Calculated properties

Formula	Symmetry	System	Theory	Result	experimental value
In4As3S	I-42m	-	r2SCAN+rVV10	In-site Vzz 9.94 ×10²¹ V/m²; quadrupole asymmetry parameter for indium 0.01; magnitude of the In quadrupole coupling constant 186 MHz; highest ν_NQR(In) 30.9 MHz; S-site Vzz -0.33 ×10²¹ V/m²; quadrupole asymmetry parameter for sulfur 0.00	-
LBO (LiB3O5)	Pna21	at 600 K	DFT (r2SCAN)	median free path of the heat carriers 9.9 nm; median phonon group velocity (heat-carrying modes) 3.6 km s⁻¹; median τ of heat-carrying phonons 2.4 ps	-
Sc2Te3	C2/c	-	PET-OMAD-S (machine-learned potential)	V/N 28.6 Å^3/atom	Sc2Te3 (Fddd): volume 29.41 Å³/atom (298 K, diffraction)
Al6Se5S	P3m1	+3% biaxial strain in the (0001) plane	r2SCAN+D3(BJ)	V/N 25.3 Å^3/atom	-